{"compound": "La5SbS4", "space_group": "Immm, no. 71", "method": "r2SCAN+rVV10", "spectral position of the reflectivity minimum [nm]": 560, "dip reflectance [%]": 18}
{"compound": "LaAgAl2", "space_group": "R-3m", "method": "DFT-r2SCAN", "shear modulus [GPa]": 35.9, "elastic modulus (E) [GPa]": 93.3, "Poisson's coefficient ν": 0.30, "calculated density [g/cm³]": 5.88, "bulk modulus under hydrostatic loading [GPa]": 77.5, "universal anisotropy": 0.47}
{"compound": "SnTiSe2Te2", "space_group": "C2/m, no. 12", "method": "PET-MAD-S 1.6 (machine-learned potential)", "remark": "doubtful: it relaxed to a cell whose proportions differ from the given one's by over 8%", "lowest optical phonon frequency at Γ (imaginary shown as negative) [cm⁻¹]": 29.13}
{"compound": "ZnPt2", "space_group": "P2/m, no. 10", "method": "DFT-r2SCAN", "C46 [GPa]": 14.2}
{"compound": "In4NiMg", "space_group": "I4/mcm, no. 140", "method": "DFT-r2SCAN", "partial DOS of Ni 3d states at E_F per eV and Ni atom": 0.39, "partial DOS of In 5s states at E_F per eV and In atom": 0.092, "partial DOS of In 5p states at E_F per eV and In atom": 0.35}
{"compound": "rutile SnO2", "system": "substitutional ruthenium impurity at the tin site, sublattice concentration 1/8", "method": "DFT-r2SCAN", "total spin moment m_s of the cell [μB]": 2, "maximum local spin moment [μB]": 1.311}
{"compound": "In2SSe2", "space_group": "C2/m, no. 12", "system": "2D form, thickness of 2 layers", "method": "rVV10", "cleavage energy [J m-2]": 0.35}
{"compound": "MnBaTeO6", "space_group": "P312, no. 149", "method": "r2SCAN+U", "calculated density [g/cm³]": 5.23, "energy relative to the most stable decomposition products [meV atom⁻¹]": -70}
{"compound": "Al2Ba3As4", "space_group": "Pnma, no. 62", "method": "HSEsol", "average volume per atom [Å^3/atom]": 28.5}
{"compound": "YRh5 contact to Si (100)", "method": "DFT-r2SCAN", "interfacial energy [J m-2]": -2.96}
{"compound": "BaAg2SiSe4", "space_group": "I-42m", "method": "r2SCAN+rVV10", "band gap pressure coefficient [meV/GPa]": -16.6, "theoretical hydrostatic deformation potential of the gap (dE_g/dlnV) [eV]": 0.75, "theoretical logarithmic volume derivative of the minimum direct bandgap [eV]": 2.92, "bulk modulus under hydrostatic loading [GPa]": 45.3}
{"compound": "TiCl2", "space_group": "Fmm2", "system": "sheet, 1 layer", "method": "HSE06+D3", "cleavage energy [J m-2]": 0.24}
{"compound": "Fe3MnZr2", "space_group": "R-3m, no. 166", "method": "DFT-r2SCAN", "D(E_F) [per eV per atom]": 0.34}
{"compound": "CaSn3", "space_group": "P4mm", "method": "DFT-r2SCAN", "total DOS at the Fermi energy calculated with SOC [per eV per atom]": 0.22}
{"compound": "HgPdCs2Cl6", "space_group": "I4/mmm, no. 139", "system": "(100) surface, 14.8 Å thick layer", "method": "DFT-HSE06", "surface electron affinity (EA) [eV]": 4.26}
{"compound": "WMn2Ge", "space_group": "I4/mmm, no. 139", "method": "DFT-r2SCAN", "number of electrons in occupied 3d states per Mn atom": 5.7, "occupied Mn 3d band center relative to the Fermi level [eV]": -3.07, "number of electrons in occupied 5d states per W atom": 5.3, "occupied W 5d band center relative to the Fermi level [eV]": -2.89, "number of electrons in occupied 4s states per Ge atom": 1.4, "occupied Ge 4s band center relative to the Fermi level [eV]": -10.27}
{"compound": "KNa2PO3S", "space_group": "Cm", "system": "Sb substituting for S, 1 in 4", "method": "WC", "total spin moment m_s of the cell [μB]": 1, "maximum local spin moment [μB]": 0.666}
{"compound": "Ba2GaRuO6", "space_group": "Fm-3m", "method": "r2SCAN shifted to the HSE06 gap", "static refractive index n(0)": 2.42, "high-frequency dielectric constant ε_∞": 5.84, "refractive index at a wavelength of 589 nm": 2.63, "photon energy at which the direct absorption coefficient reaches 1 μm⁻¹ [eV]": 2.75, "theoretical onset–gap separation (E_onset − E_gap) [eV]": 0.51, "photon energy at which the direct absorption coefficient reaches 10 μm⁻¹ [eV]": 2.83}
{"compound": "TaGaSr4O8", "space_group": "Cmmm, no. 65", "system": "T = 300 K", "method": "DFT-r2SCAN", "median heat-carrier MFP [nm]": 11, "median phonon group velocity (heat-carrying modes) [km s⁻¹]": 3.0, "median phonon scattering time for heat-carrying modes [ps]": 3.9}
{"compound": "Ni9GeSb2", "space_group": "P4/mmm, no. 123", "method": "PET-OMat-S (machine-learned potential)", "average volume per atom [Å^3/atom]": 12.4}
{"compound": "Ca4AsPO", "space_group": "I4mm, no. 107", "method": "DFT-r2SCAN", "remark": "without LO-TO splitting", "highest-frequency Γ mode without LO–TO splitting [cm⁻¹]": 445}
{"compound": "GaCl3", "space_group": "C2/m", "measured": "formation enthalpy = -525 kJ/mol (298 K, thermochemical tables)", "method": "BLYP", "remark": "it relaxed far from the starting structure", "E_form [eV atom⁻¹]": -1.17}
{"compound": "SrSeO4", "space_group": "P21/c", "measured": "b = 7.34 Å (single crystal, single-crystal X-ray diffraction, on the paper's own axes)", "method": "revPBE+D3", "lattice parameter along the a axis [Å]": 6.927, "lattice parameter b [Å]": 7.408, "c [Å]": 8.733, "beta [deg]": 127.11}
{"compound": "Ag3ScAsPO8", "space_group": "Cm, no. 8", "method": "vdW-DF-cx", "average electron effective mass [mₑ]": 0.41}
{"compound": "ordered Hf0.5Ti1.5N", "space_group": "Amm2, no. 38", "method": "r2SCAN+rVV10", "shear modulus [GPa]": 113, "elastic modulus (E) [GPa]": 289}
{"compound": "Ti2HfCaO7", "space_group": "P-1, no. 2", "system": "hafnium-on-calcium antisite defect, Wyckoff 2i, x = 0.25, y = 0.5, z = 0.5, growth conditions giving the defect its lowest formation energy", "method": "r2SCAN with HSE06 band edges", "remark": "further charges may be stable", "defect formation energy of the +2 charge state for E_F at the valence band edge [eV]": -7.12, "defect formation energy of the +1 charge state for E_F at the valence band edge [eV]": -3.35}
{"compound": "W5Ge3", "space_group": "I4/mcm, no. 140", "system": "(001) plane strained biaxially by -3%", "method": "DFT-r2SCAN", "average DOS within approximately ±0.4 eV of the Fermi level [states/eV per atom]": 0.609, "total energy per atom referenced to zero strain [meV atom⁻¹]": 41.62, "average in-plane stress (tensile positive) [GPa]": -14.58}
{"compound": "Mn2La2Se5", "space_group": "Ima2, no. 46", "method": "DFT-HSE06", "theoretical energy gap [eV]": 1.46}
{"compound": "Fe12SrB6", "space_group": "R-3m, no. 166", "method": "DFT-r2SCAN", "E_form [eV atom⁻¹]": -0.11}
{"compound": "TiAl3N4", "space_group": "Pm-3m, no. 221", "system": "dilute substitutional oxygen impurity at the nitrogen site", "method": "DFT-r2SCAN", "E_sol at the solubility limit [eV]": 1.39, "ΔV [Å³ per solute atom]": 0.7}
{"compound": "theta-Ni2Si", "space_group": "P63/mmc, no. 194", "measured": "Ni2Si (Pnma): band gap = 0 eV (metallic, no gap)", "method": "DFT-HSE06", "theoretical energy gap [eV]": 0.00}
{"compound": "Tl2CuPdF6", "space_group": "I4/mmm", "method": "DFT-r2SCAN", "shortest Cu–F bond length [Å]": 1.92, "shortest Pd–F bond length [Å]": 2.15, "shortest Tl–F bond length [Å]": 2.90}